First-principles data

Formula	Space group	Functional	Result	experiment
tetragonal MnV2O4	I41/a, tetragonal	r²SCAN+U	local magnetic moment on Mn 4.02 μB; local magnetic moment on V -1.51 μB	ordered moment = 0.95 μB (tetragonal distorted spinel, single crystal, for V, single-crystal neutron diffraction); MnV2O4 (Fd-3m): ordered moment = 4.2 μB (for Mn, roughly, at 5 K, by neutron diffraction, on a powder)
C10H13Cl3CoN4	Cc, monoclinic	r²SCAN+rVV10	local magnetic moment on Co 2.40 μB	-
La5Sn3I	P63/mcm, hexagonal	r2SCAN meta-GGA	local magnetic moment on Sn -0.08 μB	-
Sr4As2N	I4/mmm, tetragonal	r²SCAN+rVV10	local magnetic moment on N 0.49 μB	-
MoCrMnGa	F-43m, cubic	r2SCAN meta-GGA	local magnetic moment on Mo -1.11 μB; local magnetic moment on Cr 2.85 μB; local magnetic moment on Mn 3.47 μB; local magnetic moment on Ga -0.06 μB	-
KTl2NpCl8	P2/m, monoclinic	r²SCAN+rVV10	local magnetic moment on Tl -0.12 μB; local magnetic moment on Np 2.81 μB	-
U3CrSb5	P63/mcm	r2SCAN meta-GGA	local magnetic moment on U 2.47 μB; local magnetic moment on Cr 3.53 μB	-
RbCuRhCl6	C2, monoclinic	r²SCAN+rVV10	local magnetic moment on Cu 0.59 μB; local magnetic moment on Rh 0.03 μB	-